Crystal	Symmetry	System	Theory	Remark	Volume per atom [Å^3/atom]	experiment
Sn3Eu2O8	C2/m, #12	-	DFT-r2SCAN	-	15	-
GeSc2S2Te2	Imm2, #44	+0.75% axial strain in the [010] direction	PET-MAD-S 1.6 (machine-learned potential)	-	25	-
DL-alanine (C3H7NO2)	-	-	r2SCAN+rVV10	-	8	volume 8.12 Å³/atom (293 K, diffraction)
CaScNi2P2	P-3m1	-	DFT-r2SCAN	-	16	-
ZrIn2F6	P-3m1, #164	(0001) biaxial strain, ε = -1.2%	optB88-vdW	-	17	-
Rb2SnPbAsBi	Cm, #8	-	DFT-PBEsol	-	37	-
IrNiY2Si4	Amm2, #38	-	DFT-r2SCAN	-	17	-
Re3Ge	I4/mmm	-	PET-OMat-S (machine-learned potential)	-	15	-
SnSbSe4	P2/m, #10	-	r2SCAN+rVV10	-	27	-
CoCa8	Fm-3m, #225	-0.75% axial strain in the [110] direction	DFT-PBEsol	-	36	-
TaCr7	I4/mmm	-	DFT-r2SCAN	-	12	-
LaBa2SbO6	Fm-3m, #225	-	DFT-PBEsol	-	16	-
wakefieldite (VYO4)	-	+1.5% axial strain in the [001] direction	DFT-PBEsol	-	13	unstrained VYO4 (I41/amd): volume 13.28 Å³/atom (diffraction)
BaZnO2	Cmcm	+1% biaxial strain in the (010) plane	DFT-r2SCAN	-	16	unstrained BaZnO2 (P3121): volume 16.84 Å³/atom (diffraction)
NaKAuP	Ama2	-	DFT (LDA)	-	23	-
W2VTa	P2/m, #10	-	SG4	-	16	-
HfS2	Pbca, #61	-	DFT-r2SCAN	-	20	-
RhW2Ta3	P4/mmm, #123	-	DFT-r2SCAN	-	17	-
LaZr9O20	P1	-	DFT-r2SCAN	-	12	-
Ga4RuCo2Y	R-3m, #166	-	DFT-r2SCAN	-	16	-
FeZn6	Fm-3m	+3% biaxial strain in the (111) plane	MACE-MPA-0 (machine-learned potential)	-	16	-
C17H10FN3O2	P-1, #2	pressurized to 4.5 GPa	r2SCAN+D3(BJ)	doubtful: the cell isn't fully relaxed	8	C17H10FN3O2 (P-1) at ambient pressure: volume 10.26 Å³/atom (293 K, diffraction)
RhMnTiGe	F-43m, #216	-	MACE-MPA-0 (machine-learned potential)	-	14	-
Pt4Y2LaBa	Pmmn, #59	-	DFT-r2SCAN	-	25	-
VNi5	P-1	-	DFT-HSE06	-	11	-
BaAuSn	P63/mmc	+0.75% biaxial strain in the (11-20) plane	DFT-PBEsol	-	31	-
YAgCuIn	F-43m	-	SCAN	-	19	-
Mo2Er2Si2C	C2/m, #12	-	DFT-r2SCAN	-	17	-
In2ErKBr6	R3, #146	-	r2SCAN+rVV10	-	35	-
Al4GaN2As3	R3m, #160	-	DFT-r2SCAN	-	18	-
CrInCaF6	P312, #149	-	DFT-PBEsol	-	17	-
Sc4MgPbK6S12	P2/m, #10	-	DFT-HSE06	-	23	-